Q: What does DFT (PBE) give for a substitutional tin impurity at the titanium site (SnTi) in cubic SrTiO₃ (Pm-3m, No. 221) (1 in 8) (remark: doubtful)?
A: The substitutional energy is 5.0 eV.

Q: What does DFT (PBE) give for ScTi₄PdBi₂ (I4/mcm, No. 140)?
A: The magnetization M is 0.3 μ_B/atom.

Q: What does DFT (r2SCAN) give for ordered NaAsSe₀.₅S₁.₅ (P1, No. 1)?
A: The mean atomic volume is 25 Å3/atom.

Task: estimate the DFT (r2SCAN) result for rhombohedral Cr₂Se₃.
Answer: ΔEf -0.8 eV per atom
In the lab, Cr2Se3 (γ) shows a formation enthalpy of -246.7 kJ/mol (298.15 K, from Gibbs energy at 453 K and calorimetric entropies, electrochemical cell).

Q: What does r²SCAN+rVV10 give for Sr2Au3Ga8 (I4/mmm)?
A: The ΔEf is -0.5 eV per atom.

Q: What does DFT (r2SCAN) give for LiYS₂ (R-3m, No. 166) (remark: without LO-TO splitting)?
A: The highest-frequency Γ mode without LO–TO splitting is 312 1/cm.

Task: estimate the DFT (r2SCAN) result for ordered Na₀.₅Li₀.₅AgO (Ibam, No. 72).
Answer: ΔEf -1.0 eV per atom

Q: What does WC give for SiO₂ (I4₁/amd, No. 141)?
A: The calculated lowest direct bandgap is 6.493 eV.
Experimentally, SiO2 (P42/mnm) has an optical gap of 8.75 eV (single crystal, 290 K, optical absorption threshold).

Task: estimate the DFT (r2SCAN) result for EuTiN2 (Pmmn).
Answer: maximum on-site magnetic moment 6.58 Bohr magnetons, magnetic polarization J 1.46 T, absolute DOS spin polarization at EF 81 % and magnetic energy difference ΔE = E_other − EFM (lowest-energy other order) 6 meV per magnetic atom

Q: What does Boltzmann transport at a constant relaxation time (r²SCAN's bands fitted to HSE06's, with spin-orbit coupling) give for Li₄CaSb₂ (P6₃/mmc, No. 194) (temperature: 600, bands: hse06, doping: 20)?
A: The constant-relaxation-time thermoelectric power for 10²⁰ electrons/cm³ at 600 K is -259 uV/K, the transport effective mass of electrons for n = 10²⁰ cm⁻³ at 600 K is 0.62 m_e, the n-type Nv*K* at 600 K and a carrier density of 10²⁰ cm⁻³ is 4.5, the maximum n-type power factor at 600 K (τ = 10 fs) is 40.1 μW/(cm K²), the best-axis power factor S²σ at optimal electron doping at 600 K for a relaxation time of 10 fs is 75.1 μW/(cm K²) and the peak σS² along the most favorable axis relative to σS² along the least favorable axis at equal n-type doping (600 K) is 3.3.

Task: estimate the G0W0 from r²SCAN, before the exciton result for BaSrH₃Cl (P3m1, No. 156).
Answer: calculated Eg (G0W0, no excitonic correction) 3.99 eV

Q: What does DFT (r2SCAN) give for CsMnF₄ (Pbam, No. 55) (remark: the magnetic order is undecided)?
A: The magnetization M is 0.7 μ_B/atom.

Q: What does the study of a defect (r²SCAN, against HSE06's band edges) give for interstitial H in BAs (P63mc)?
A: The defect formation energy for a midgap Fermi level, minimized over the allowed atomic chemical potentials is 2.71 eV.

Q: What does DFT (r2SCAN) give for cubic Laves phase NpNi₂?
A: The maximum on-site magnetic moment is 3.41 Bohr magnetons, the magnetic polarization J is 0.00 T, the absolute DOS spin polarization at EF is 0.0 % and the magnetic energy difference ΔE = E_other − EFM (lowest-energy other order) is -59 meV per magnetic atom.
When it is measured, the saturation moment per atom is 0.367 μB (Laves phase, polycrystal, 5 K, extrapolated to saturation).

Task: estimate the DFT (PBE) result for Pb₂NbTiO₆ (Pmm2, No. 25).
Answer: mean atomic volume 13 Å3/atom

Task: estimate the DFT (r2SCAN) result for Li₂Ca₂MgO₄ (R-3m, No. 166).
Answer: ρ 3.10 g/cm3 and cohesive energy 4.95 eV per atom

Q: What does rev-vdW-DF2 give for a sheet of PbPTe3 (R-3) (2 layers)?
A: The energy of cleavage is 0.3 J/m^2.

Task: estimate the hybrid DFT (HSE06) result for CdAs2 (I4122).
Answer: calculated electronic band gap 0.9 eV
When it is measured, the band gap is 1.0 eV (approximate value, crystalline).

Task: estimate the DFT (PBE) result for BaSm₂PtO₅ (P4/mbm, No. 127).
Answer: ρ 8.77 g/cm3 and formation energy with respect to competing phases 5 meV per atom

Task: estimate the DFT (r2SCAN) result for Li₅GeN₃ (Imm2, No. 44).
Answer: ΔEf -0.6 eV per atom

Task: estimate the PBE+D3(BJ) result for a sheet of TiSSe (P3m1) (3 layers).
Answer: energy of cleavage 0.6 J/m^2

Task: estimate the DFT (r2SCAN) result for vacancy-ordered double perovskite Cs₂HfBr₆.
Answer: ΔEf -1.9 eV per atom
When it is measured, the formation enthalpy is -1793 kJ/mol (298 K).

Q: What does hybrid DFT (HSE06) give for LiSbF₆ (R-3, No. 148)?
A: The calculated smallest direct band-gap energy Eg,dir is 7.77 eV.

Q: What does PET-OMat-S (machine-learned potential) give for TaMo₅Pt₂ (P-4m2, No. 115)?
A: The minimum optical phonon frequency ω_min at the Γ point (imaginary modes negative) is 72.72 1/cm.

Task: estimate the r²SCAN+rVV10 result for Co₂O(SO₄) (I4₁/amd, No. 141).
Answer: ρ 4.32 g/cm3

Q: What does hybrid DFT (HSE06) give for AgHg₂AsO₄ (Pbam, No. 55)?
A: The calculated electronic band gap is 1.9 eV.

Task: estimate the DFT (r2SCAN) result for CaMg2Pd (Cmcm).
Answer: solar-weighted absorptance of a planar surface 24 %, plasmonic figure of merit −ε′/ε″ at 350 nm 0.92, reflectance (350 nm) 55 %, daylight transmittance at a film thickness of 10 nm 46 %, polarised reflectance contrast ΔR at 350 nm 15 points and middle principal plasma frequency normalised by the highest 0.81

Task: estimate the DFT-LDA result for TiNbRu₂ (P4/mmm, No. 123).
Answer: mean atomic volume 15 Å3/atom

Task: estimate the DFT (PBEsol) result for Li₂SiO₃ (Cmc2₁, No. 36).
Answer: mean atomic volume 10 Å3/atom
Experimentally, it has a volume of 9.84 Å³/atom (diffraction).

Task: estimate the DFT (PBEsol) result for TiCu (Pnma).
Answer: electronic DOS in a window of about ±0.2 eV centered on the Fermi energy 1.223 states/eV per atom, G_Hill 46.61 GPa, polycrystalline Young's modulus (Hill) 125.3 GPa, Poisson's ratio from the Hill-averaged bulk and shear moduli 0.345, vL (polycrystal) 5.443 km s⁻¹ and polycrystalline shear wave velocity 2.651 km s⁻¹
As measured, TiCu (amorphous) has a Poisson's ratio of 0.36 (293 K). As measured, TiCu (amorphous) has a Young's modulus of 98.1 GPa.

Q: What does DFT (r2SCAN) give for ordered Ta₀.₇₅Nb₀.₂₅O₂ (C2, No. 5)?
A: The bulk modulus is 230 GPa.

Q: What does DFT (PBEsol) give for CsRbSnI6 (F-43m)?
A: The ΔEf is -1.1 eV per atom.